DFT results

We ran r2SCAN+D3(BJ) on MoO2 [R3m] and found that its c33 is 59.87 GPa, its c44 is 14.46 GPa and its ν (Hill average) is 0.263.
When Mg3P2 [Ia-3] is calculated with DFT-r2SCAN, the zz component of the Mg electric-field-gradient tensor in its principal axis system is -1.07 ×10²¹ V/m², the η_Q(Mg) is 0.65, the abs(C_Q) for Mg is 5.16 MHz and the highest zero-field quadrupole resonance frequency of the Mg nuclei is 1.45 MHz.
We ran r2SCAN+rVV10 on TaNSe [R-3m] and found that its mean Bader effective charge Q_B of Ta is 2.37 e, its mean Bader effective charge Q_B of N is -1.60 e and its mean Bader effective charge Q_B of Se is -0.77 e.
When RbNaAsH [P3m1] (on the lattice of CsNaAsH) is calculated with DFT-PBEsol, the min. optical phonon freq. at Γ (imag. as negative) is 46.38 cm^-1.
When LuB3H12 [Fm-3c] is calculated with r2SCAN shifted to the HSE06 gap, the long-wavelength index of refraction is 1.66, the clamped-ion dielectric permittivity ε(∞) is 2.76, the n at 589 nm is 1.69, the ν_d is 36, the direct absorption edge (α = 1 μm⁻¹) is 6.03 eV and the calculated absorption threshold measured from the band-gap energy is 0.00 eV.
When PdNi4Mo [F-43m] is calculated with DFT-r2SCAN, the real part of the dielectric function at 633 nm is -19 and the Im(ε) at 633 nm is 40.
When the point defect P_Se in β-InSe is calculated with DD-RSH-CAM, the (0/−1) defect level above the top of the valence band is 0.49 eV and the (0/−1) defect level below the bottom of the conduction band is 1.05 eV.
When TiSrO3 (Pm-3m) is measured, the volume is 11.91 Å³/atom (diffraction). When TiSrO3 [R-3c] is calculated with DFT-HSE06, the volume is 11.8 A^3/atom.